Computed values

formula  space group  case  theory  remark  result  experiment
Be2GaAl5Si2N10  P21  (101) surface  r2SCAN  -  surface ionisation energy 5.45 eV  -
RbTaOCl4  C2, No. 5  -  r2SCAN+rVV10  -  E_above_hull 13 meV per atom; crystal binding energy relative to isolated atoms 4.66 eV/atom; mass per unit volume 4.15 g/cm3; ΔE_f with SOC -2.186 eV/atom  -
rhombohedral sodium hexafluoroarsenate(V)  -  holes  r2SCAN + SOC  The holes are so heavy that they may hop rather than move in bands, which the calculation assumes  max. power factor/τ (T = 300 K) 3.4 ×10¹⁰ W/(m K² s); max. power factor/τ (T = 600 K) 3.4 ×10¹⁰ W/(m K² s); max. power factor/τ (T = 900 K) 3.1 ×10¹⁰ W/(m K² s)  -
hexagonal La2O3  P-3m1  Hf on La's site next to interstitial H  HSE06  -  net magnetic moment of the defect with charge +2 0 μ_B; net magnetic moment of the defect with charge 0 0 μ_B  -
Au2MoS4  C2/m, No. 12  compare: mixture  BEEF-vdW  relaxed again to a c axis 7% longer than its try's  energy of formation ΔE_f at the BEEF-vdW level -0.364 eV/atom; σ(ΔE_f) over the BEEF-vdW ensemble 0.078 eV/atom; ensemble spread of the energy of decomposition into competing phases 21 meV per atom; proportion of ensemble members predicting it to be more stable than the competing-phase mixture 2 %  -
ScBi3Se4Cl4  Cm, No. 8  -  LDA  -  electron effective mass 0.31 m_e  -
4H-aluminium nitride  P63mc, No. 186  titanium substituting for aluminum (TiAl), Wyckoff position 2a (0, 0, 0)  r2SCAN with HSE06 band edges  -  unpaired-spin count for q = +1 0.00; unpaired-spin count for q = 0 1; unpaired-spin count for q = -1 2  -
MgTa2O6  Pbcn  at 600 K  r2SCAN  -  κ_lat 3.4 W/mK; lattice thermal conductivity κ_l in the absence of isotopic disorder 3.5 W/mK; κ_L at 100 nm grain size 2.8 W/mK; lattice thermal diffusivity 1.0 mm²/s; constant-volume volumetric heat capacity ρc_v 3.33 MJ/(m³ K); heat-capacity-weighted mean anharmonic linewidth relative to frequency (%) 3.3  -
Ta3PtS4Te4  R3m, No. 160  -  r2SCAN  -  ΔE_f -0.67 eV/atom  -
Ni5Al6O14  P-1, No. 2  -  HSE06  -  theoretical smallest direct band-gap energy E_g,dir 4.74 eV  -
Ba2Ge(010) slab  Pnma, No. 62  Ba2Ge-terminated, with Ba2Ge beneath, from the bulk band edges  HSE06  -  surface ionisation energy 2.31 eV  -
InSbS  Cm, No. 8  -  GW (G0W0 from r2SCAN)  -  theoretical smallest direct band-gap energy E_g,dir 1.54 eV; VBM quasiparticle weight Z 0.76; QP renormalization factor Z_CBM 0.78; theoretical band gap with SOC 1.35 eV; theoretical E_g^dir (with SOC) 1.48 eV  -
ordered Pt2AgIn0.5Ga0.5  P4/mmm, No. 123  1/1 SL  r2SCAN  -  near-Fermi-level density of states (DOS, window half-width ≈ 0.4 eV) 0.255 states/eV per atom  -
CaTaNbO6  P-31c, No. 163  conduction electrons  HSE06 + SOC  -  max. power factor/τ (T = 300 K) 8.8 ×10¹⁰ W/(m K² s); max. power factor/τ (T = 600 K) 12 ×10¹⁰ W/(m K² s); max. power factor/τ (T = 900 K) 14 ×10¹⁰ W/(m K² s)  -
alpha-quartz SiO2  P3221  C on Si's site next to C on Si's site  HSE06  the host may rearrange around C_Si–C_Si(-2); some electrons of C_Si–C_Si(-2) may be the host's own  net magnetic moment of the defect with charge -2 0 μ_B  -
Hf0.75Nb0.25O2  P21/c  random alloy  r2SCAN  -  ΔE_f -3.52 eV/atom  -
ordered W0.5Mo0.5Te0.5SeS0.5  P3m1, No. 156  -  r2SCAN+rVV10  -  density of states at the Fermi level 0.055 per eV per atom  -
Pb2VOF6  C2/c  -  r2SCAN+U  -  cell volume per atom 14.7 Å^3/atom  volume = 14.54 Å³/atom (100 K, diffraction)
SrYCuSe3  Cmcm, No. 63  -  r2SCAN + SOC  -  Seebeck coefficient along a at zero doping and T = 600 K -435 uV/K; Seebeck coefficient along a at zero doping and T = 900 K -362 uV/K; Seebeck tensor component S_bb at 600 K without doping -461 uV/K; Seebeck tensor component S_bb at 900 K without doping -360 uV/K  -
CrMnB2  Amm2, No. 38  -  r2SCAN  -  d ln μ/d ln V of the magnetic moment μ 1.61; K 258 GPa  -
BaZrWN4  C2/c, No. 15  -  r2SCAN  -  magnetic moment 0.00 μB per atom  -
Y2RuAl3  R-3m  -  r2SCAN  -  C_abs/V of a small sphere in water (400–700 nm) 18 μm²/μm³; C_abs/V of a small sphere in water (700–1350 nm) 5.8 μm²/μm³  -
BaAg2O2  I41/amd, No. 141  neutral missing oxygen atom (VO)  r2SCAN+rVV10  -  vacancy-induced change in total magnetic moment 0.00 μ_B  -
Ti6ZnBi  Pm-3, No. 200  -  r2SCAN  -  Drude plasma frequency 1.79 eV; RMS Fermi velocity 1.22 ×10⁵ m/s; product of electrical resistivity ρ and carrier mean free path λ 20.9 ×10⁻¹⁶ Ω m²  -
RbCd(CO3)F  P-6m2, No. 187  -  r2SCAN  -  C-site V_zz 3.11 ×10²¹ V/m²; electric field gradient asymmetry η at the carbon nucleus 0.00; O-site V_zz 10.6 ×10²¹ V/m²; electric field gradient asymmetry η at the oxygen nucleus 0.52; O NQCC (absolute value) 6.55 MHz; frequency of the uppermost O NQR line 1.88 MHz  -
SbP5O14  Pnma, No. 62  carbon substituting for oxygen (CO), 8d site (0.12, 0.5, 0.68), growth conditions most favorable to the defect  r2SCAN with HSE06 band edges  -  formation energy at the VBM for charge state +2 -0.27 eV; formation energy at the VBM for charge state +1 1.14 eV; formation energy at the VBM for charge state -1 6.61 eV; formation energy at the VBM for charge state -2 10.01 eV  -
Sc3FeRu4  P4/mmm, No. 123  -  r2SCAN  -  ΔE_f -0.38 eV/atom  -
Rb2PbNpBr8  P2/m, No. 10  -  r2SCAN+U  -  Rb-site V_zz -3.49 ×10²¹ V/m²; electric field gradient asymmetry η at the rubidium nucleus 0.45; Rb NQCC (absolute value) 11.3 MHz; frequency of the uppermost Rb NQR line 5.83 MHz; Pb-site V_zz -36.7 ×10²¹ V/m²; electric field gradient asymmetry η at the lead nucleus 0.26  -
SrCaZnAsP  Cmc21  -  r2SCAN  signs depend on the cell's orientation  e15 component of the piezoelectric stress tensor 0.17 C/m2; e24 component of the piezoelectric stress tensor 0.38 C/m2; e31 component of the piezoelectric stress tensor 0.16 C/m2; e32 component of the piezoelectric stress tensor 0.72 C/m2; e33 component of the piezoelectric stress tensor -1.10 C/m2  -
Hf2(CN2)N2  P-3m1, No. 164  -  r2SCAN  -  α_e 1.65; polaron binding energy for electrons 111 meV; electron polaron effective mass 1.3 m_e; Fröhlich coupling constant α for holes 2.27; polaron binding energy E_p (holes) 148 meV; hole polaron effective mass 2.3 m_e  -
LuPdGe  Imm2, No. 44  -  r2SCAN  -  ΔE_f -0.99 eV/atom  -
Ga7As4Sb3  R3m, No. 160  -  PBEsol  -  bulk modulus K 59 GPa  -